Computed values

* CdZn$_{2}$Te$_{3}$ (space group #20): r2SCAN hole mass (harmonic mean over directions) 0.222 m_e
* zincblende gallium(III) arsenide: PBE hole mass (harmonic mean over directions) 0.061 m_e [experiment: hole mass 0.5 m_e (averaged)]
* GeSi$_{3}$ (space group #31), +1.5% (001) biaxial strain: PBE (remark: doubtful: the gap is so narrow that the bands may be inverted) hole mass (harmonic mean over directions) 0.177 m_e
* BeZnS$_{2}$ (space group #115), uniaxial [100] strain of -0.5%: PBE hole mass (harmonic mean over directions) 0.450 m_e, energy relative to the unstrained cell 0.187 meV/atom, uniaxial stress, positive in tension -0.600 GPa
* B3 aluminum arsenide, P = 1 GPa: PBEsol hole mass (harmonic mean over directions) 0.237 m_e
* cubic BAs (space group F-43m), -0.8% biaxial strain in the (111) plane: PBEsol hole mass (harmonic mean over directions) 0.232 m_e, shear modulus (Hill average) 131.8 GPa, Young's modulus (Hill average) 305.2 GPa, energy relative to the unstrained cell 2.083 meV/atom, mean in-plane stress, positive in tension -3.072 GPa [experiment: unstrained BAs (cubic, F-43m): Young's modulus 388 GPa (single crystal); unstrained BAs (zinc blende, F-43m): shear modulus 128 GPa (single crystal, from measured elastic constants)]
* rock-salt NaBr (space group Fm-3m), -1.5% biaxial strain in the (110) plane, other dimensions held: WC hole mass (harmonic mean over directions) 1.031 m_e
* ScAlN2 (space group P4/mmm), +1.2% uniaxial strain along [110]: PBEsol hole mass (harmonic mean over directions) 0.275 m_e, shear modulus (Hill average) 174.7 GPa, Young's modulus (Hill average) 414.8 GPa, energy relative to the unstrained cell 1.486 meV/atom, uniaxial stress, positive in tension 4.067 GPa
* Pb6Se5Te (space group P-6m2): PBEsol hole mass (harmonic mean over directions) 0.283 m_e
* ScGaAl$_{2}$N$_{4}$ (space group #156): PBEsol hole mass (harmonic mean over directions) 0.839 m_e
* TiSiC$_{2}$ (space group #115), +1% (110) biaxial strain: BLYP hole mass (harmonic mean over directions) 1.263 m_e, energy relative to the unstrained cell 1.511 meV/atom, mean in-plane stress, positive in tension 2.015 GPa
* Al$_{2}$AsP (space group #115): r2SCAN hole mass (harmonic mean over directions) 0.309 m_e, energy of mixing from AlAs and AlP in the F-43m structure 6.896 meV/atom
* lithium iodide (LiI) (space group #225), +1.5% (001) biaxial strain: LDA hole mass (harmonic mean over directions) 0.634 m_e, energy relative to the unstrained cell 1.726 meV/atom, mean in-plane stress, positive in tension 0.743 GPa
* zinc silicon nitride (ZnSiN$_{2}$) (space group #156): PBEsol hole mass (harmonic mean over directions) 0.638 m_e, shear modulus (Hill average) 94.88 GPa, Young's modulus (Hill average) 243.2 GPa, elastic constant C11 321.7 GPa, elastic constant C12 126.8 GPa
* B4N3P (space group Imm2): PBE+D3(BJ) (remark: doubtful) hole mass (harmonic mean over directions) 0.437 m_e
* TlYSe$_{2}$ (space group #140): r2SCAN hole mass (harmonic mean over directions) 0.512 m_e
* Ca4SO3 (space group Pm-3m): PBEsol hole mass (harmonic mean over directions) 0.678 m_e, shear modulus (Hill average) 63.04 GPa, Young's modulus (Hill average) 153.1 GPa, highest zone-centre vibration of the computed cell 451.2 cm⁻¹, Poisson's ratio (Hill average) 0.214, longitudinal speed of sound in a polycrystal 7.501 km/s
* zirconium germanate (ZrGeO$_{4}$) (space group #65): PW91 hole mass (harmonic mean over directions) 1.658 m_e
* rubidium azide (RbN$_{3}$) (space group #123), P = 4 GPa: LDA (remark: doubtful) hole mass (harmonic mean over directions) 1.797 m_e
* ZrTiSeS$_{3}$O$_{2}$, two-dimensional structure: LDA hole mass (harmonic mean over directions) 0.277 m_e
* 2H-SiGe, -1.6% (0001) biaxial strain: PBEsol (remark: doubtful: the gap is so narrow that the bands may be inverted) hole mass (harmonic mean over directions) 0.183 m_e
* Al$_{3}$PAs$_{2}$ (space group #119): PBEsol hole mass (harmonic mean over directions) 0.268 m_e, shear modulus (Hill average) 41.46 GPa, Young's modulus (Hill average) 105.4 GPa, elastic constant C11 140.9 GPa, elastic constant C12 32.33 GPa
* InAl$_{3}$Sb$_{4}$ (space group #38): PBE hole mass (harmonic mean over directions) 0.110 m_e
* InBPSb (space group #160), -1.5% (0001) biaxial strain: PBEsol (remark: doubtful: the gap is so narrow that the bands may be inverted) hole mass (harmonic mean over directions) 0.166 m_e
* K$_{6}$ZnSe$_{4}$ (space group #186), +1.5% (0001) biaxial strain: PBE hole mass (harmonic mean over directions) 0.987 m_e, energy relative to the unstrained cell 1.603 meV/atom, mean in-plane stress, positive in tension 0.533 GPa
* KLiTe (space group #129), P = 2 GPa: mBJ+SOC (remark: doubtful) hole mass (harmonic mean over directions) 0.798 m_e
* Li4TeO5 (space group P-1): PW91 hole mass (harmonic mean over directions) 2.357 m_e
* calcium molybdate (CaMoO$_{4}$) (space group #88), using the SrMoO$_{4}$ cell parameters: PBEsol hole mass (harmonic mean over directions) 2.450 m_e
* BeZn$_{2}$S$_{3}$ (space group #156): PBEsol hole mass (harmonic mean over directions) 0.432 m_e, shear modulus (Hill average) 40.09 GPa, Young's modulus (Hill average) 103.7 GPa, elastic constant C11 140.5 GPa, elastic constant C12 55.29 GPa
* Pb2P2S7 (space group C2), +1% uniaxial strain along [001], other dimensions held: PBEsol hole mass (harmonic mean over directions) 1.215 m_e, energy relative to the unstrained cell 0.272 meV/atom, uniaxial stress, positive in tension 0.463 GPa
* Li2PbHfSe4 (space group Pmm2): LDA (remark: doubtful) hole mass (harmonic mean over directions) 0.457 m_e
* calcite-type scandium borate (space group #167), using the InBO$_{3}$ cell parameters: PBEsol (remark: doubtful) hole mass (harmonic mean over directions) 1.715 m_e